Reported measurements

TiO2 (I41/amd, Z = 4, powder X-ray diffraction) | experimental | unit-cell volume 136.9 Å³
AgI (wurtzite, P63mc, Z = 2) | experimental | unit-cell volume 137.1 Å³